Simulation summary

PBE0 gives Cs$_4$I$_3$F (Pm$\bar{3}$m, cubic) a calculated band gap of 5.76 eV.
HSE gives La$_2$ZnSi (Amm2, orthorhombic) a calculated band gap of 0.00 eV.
r²SCAN gives Ca5ZnGa2 (I4/mcm) a calculated band gap of 0.00 eV.
HISS predicts that Zr$_2$CoNi (P2$_1$/m, monoclinic) (+1% (001) biaxial strain) has a calculated band gap of 0.00 eV.
HSE predicts that ScTiN (Pnma, orthorhombic) has a calculated band gap of 0.00 eV.
HSE predicts that Al5Sb3Po3 (Pmm2) has a calculated band gap of 0.79 eV.
r²SCAN gives iron monoaluminide (R$\bar{3}$m, rhombohedral) a calculated band gap of 0.00 eV. In the lab, FeAl (Pm-3m) shows a band gap of 0 eV (metallic, no gap).
HSE predicts that Ag$_2$MgSiSe$_4$ (I$\bar{4}$2m, tetragonal) has a calculated band gap of 1.83 eV.
PBEsol+SOC predicts that NaDySe$_2$ (R$\bar{3}$m, rhombohedral) has a calculated band gap of 0.00 eV.
HSE12s predicts that TiAu$_2$Cd (Fm$\bar{3}$m, cubic) has a calculated band gap of 0.00 eV.
HSE predicts that ZnIn$_2$CrO$_6$ (P1, triclinic) has a calculated band gap of 2.33 eV.
LAK gives orthorhombic indium orthovanadate a calculated band gap of 3.69 eV.